Néel temperature, by material and method

FePO4-II: calculated: r²SCAN+U 57 K | lab: 56.5 K (by SQUID magnetometry, on a powder)
Rb3Mn2Cl7 (I4/mmm): calculated: r²SCAN+U fit to orders, Monte Carlo 58 K; r²SCAN+U+rVV10 66 K; r²SCAN+U+rVV10 fit to orders, Monte Carlo 66 K | lab: 64.5 K (Sr3Ti2O7 type, three-dimensional ordering, approximate)
La2Fe2S5 (Cmc21): calculated: DFT-r2SCAN 210 K | lab: 88 K (neutron diffraction)
T-La2CuO4 (I4/mmm): calculated: r²SCAN linear response, Monte Carlo 256 K; DFT-r2SCAN 256 K | lab: 325 K (K2NiF4 type); 317 K (K2NiF4 type)
GdFe3(BO3)4 (P3121): calculated: r²SCAN+U 41 K | lab: 37 K (for Fe, of the Fe moments, by specific heat and spectroscopy, on a single crystal)
4H-SrMnO3 (P63/mmc): calculated: r²SCAN+U+rVV10 fit to orders, Monte Carlo 159 K; r²SCAN+U fit to orders, Monte Carlo 150 K | lab: 270 K (4H, lower transition, three-dimensional order); 278 K
Sr3Fe2O5Br2 (I4/mmm): calculated: r²SCAN linear response, Monte Carlo 540 K; DFT-r2SCAN 541 K | lab: 540 K (roughly, from the magnetic susceptibility, on a polycrystal)